Calculated properties

zinc-blende SiGe, (001)-plane biaxial strain: -1.6% by B3LYP -> calculated band gap Eg 1.61 eV; vs lab value: Si0.5Ge0.5 (alloy, amorphous): optical gap = 1.43 eV (film, hydrogenated a-Si,Ge:H, about 50 at.% Ge, magnetron sputtered, Tauc plot)
rock-salt NaF (Fm-3m, #225) by GW (G₀W₀@PBE) -> calculated band gap Eg 10.56 eV; vs lab value: band gap = 11.5 eV (approximate value)
B2 RuAl, (111)-plane biaxial strain: -2.25% by DFT-PBEsol -> calculated band gap Eg 0.00 eV; vs lab value: unstrained RuAl (Pm-3m): band gap = 0 eV (metallic, no gap)
diamond cubic Si, (111) surface, 6.3 Å film with H-terminated surfaces by DFT-PBE -> calculated band gap Eg 1.44 eV; vs lab value: bulk Si (cubic, Fd-3m): band gap = 1.11 eV
perovskite Sc3AlN by DFT (r2SCAN) -> calculated band gap Eg 0.00 eV
half-Heusler TiPdSn by hybrid DFT (HSE06) -> calculated band gap Eg 0.74 eV
cubic AlP, +1.2% [110]/[001] shear strain by hybrid DFT (HSE06) -> calculated band gap Eg 2.25 eV; vs lab value: unstrained AlP (zincblende, F-43m): band gap = 2.43 eV (300 K, indirect)
KAlMo2O8 (R-3) by DFT (r2SCAN) -> calculated band gap Eg 4.44 eV
KMoF4 (P21/c, #14) by r²SCAN+U -> calculated band gap Eg 3.96 eV
Li2DyErSe4 (R-3m, #166) by hybrid DFT (HSE06) (remark: 4f levels left out) -> calculated band gap Eg 2.29 eV
Li2C2O4 (C2/m) by hybrid DFT (HSE06) -> calculated band gap Eg 4.46 eV
Ta2NbCl7 (I4/mmm) by hybrid DFT (HSE06) -> calculated band gap Eg 1.21 eV